Calculated properties

crystal  symmetry  case  theory  volume [Å³ per atom]  measured
L12 TiPt3  Pm-3m  -1% uniaxial strain along [111]  PET-OMat-S (machine-learned potential)  15.3  unstrained TiPt3 (Pm-3m): volume = 14.80 Å³/atom (diffraction)
Ba3ScInN4  P21/m  -  DFT (r2SCAN)  22.7  -
CoZn6Pd  No. 123  -  DFT (PBEsol)  13.0  -
CoRh2Se4  No. 12  -  DFT (PBEsol)  16.9  -
SbI2Cl  No. 2  -  r2SCANh  43.7  -
Ga9NAs8  No. 157  (10-10)-plane biaxial strain: +2.4%  DFT (r2SCAN)  22.0  -
Na3Tl3MgCl8  No. 166  -  r2SCAN+rVV10  27.1  -
Pd2B  No. 58  -  MACE-MPA-0 (machine-learned potential)  13.1  volume = 12.47 Å³/atom (diffraction)
Y3Co2Ga3  No. 63  -  DFT (r2SCAN)  19.6  -
YSi3  No. 221  -  hybrid DFT (HSE06)  17.5  -
BaTaBiO6  No. 149  -  r2SCAN+D3(BJ)-ATM  16.5  -
Cs3Rb4NaI8  No. 166  -  r2SCAN+rVV10  49.9  -
CsRb2KH4  No. 65  -  revPBE0  28.9  -
Zr3Ta3Al2  R32  -  BEEF-vdW  19.3  -
FeIr3  No. 187  -  DFT (r2SCAN)  13.8  -
Yb2Zr4O11  Cm  -  DFT (r2SCAN)  12.0  -